Calculated properties

- BiSiTe3, neutral V_Te in a sheet, 30-site supercell, all Δμ = 0 relative to the elemental phases: hybrid DFT (HSE06) defect formation energy 1.70 eV
- Bi2Pt2O7 (space group Fd-3m), interstitial O, in equilibrium with the phases into which the crystal would decompose: r2SCAN with HSE06 band edges (remark: further charges may be stable) formation energy with Fermi level in mid gap 2.32 eV
- BaTb2NiO5 (space group Immm): r2SCAN+U volume 13.8 Å³ per atom [expt.: volume = 13.90 Å³/atom (diffraction)]
- a-ZnO-SiO2-SnO2 (17 mol% SiO2 and 8 mol% SnO2, balance ZnO): r2SCAN+rVV10 (remark: a learned potential made the glass) density 4.99 g/cm³